Electron affinity
- copper (Cu): 1.24 eV
- zinc (Zn): no stable anion
- gallium (Ga): 0.30 eV
- germanium (Ge): 1.23 eV